PBEsol predicts that Sc₂TcIn [P4/mmm, No. 123] has a square-wire resistivity ρ (w = 8 nm, T = 300 K) of 31.6 micro-ohm cm.
r²SCAN predicts that Ag4PbP10 [R3m] has a relative coherence contribution to the lattice thermal conductivity at room temperature (r2SCAN) of 5 %, a mean phonon Γ/ω (r2SCAN, 300 K) of 1.8 %, a lattice contribution to the thermal conductivity at room temperature, maximized over direction (Boltzmann equation, r2SCAN functional) of 2.21 W m⁻¹ K⁻¹, a MFP below which phonons contribute 50% of κ_lat at room temperature (r²SCAN, BTE) of 49.5 nm, an isotope-pure κ_ph at room temperature, averaged over directions (BTE, r2SCAN) of 1.92 W m⁻¹ K⁻¹ and a fractional four-phonon contribution to the inverse lifetime of heat-carrying phonons at room temperature from Boltzmann transport theory at the r2SCAN level of 17 %.
r2SCAN linear response, Monte Carlo predicts that LaAc₃Fe₄O₁₂ [Im3̄m, No. 229] has a Néel temperature from linear-response theory of 782 K.
r2SCAN+rVV10 predicts that Ge4As3P5 [Cm] has an electron DOS mass of 1.88 m0, a lightest principal electron mass of 0.17 m0, a heaviest principal electron mass of 2.41 m0, a CB to CB+1 separation ΔE at the CBM k-point of 0.25 eV, a hole density-of-states effective mass of 1.49 m0 and a smallest principal effective mass of holes of 0.60 m0.
PBE predicts that SnSe₂ [Pnnm, No. 58] has a magnetization M of 0.00 μB/atom.
r2SCAN+rVV10 predicts that K4ZnSb2 [R-3m] has a calculated density of 2.64 g cm⁻³, an energy above the lowest-energy combination of other phases of 7 meV/atom and a cohesive energy per atom of 2.11 eV/atom.
a hybrid's calculation of manganese's light (HSE06 ΔSCF on r2SCAN+U's structure, scaled to measurement) predicts that Cd(H₂PO₂)₂ [C2/c, No. 15] has a Mn²⁺ emission energy of 2.11 eV.
optB88-vdW gives Hf₃ZrN₄ [P6̄m2, No. 187] a ΔE_f of -1.94 eV/atom.
r2SCAN, of the electrons alone, at long wavelengths gives LaB2N3 [Cm] an optical refractive index of 2.351 and a linear birefringence of 0.125.
MACE-MPA-0 (machine-learned potential) gives ZrSiC₂ [R3m, No. 160] a ΔE_f of 0.14 eV/atom.
r²SCAN gives YHg₃ [P6₃/mmc, No. 194] a magnetization M of 0.00 μB/atom.
r2SCAN+rVV10 predicts that BrF5 [Cmc21] has a principal EFG component V_zz at Br of -26.63 10²¹ V/m², a η_Q(Br) of 0.10, a bromine-79 nuclear quadrupole resonance (NQR) frequency of 99.57 MHz and a ⁷⁹Br nuclear quadrupole coupling constant of 198.8 MHz.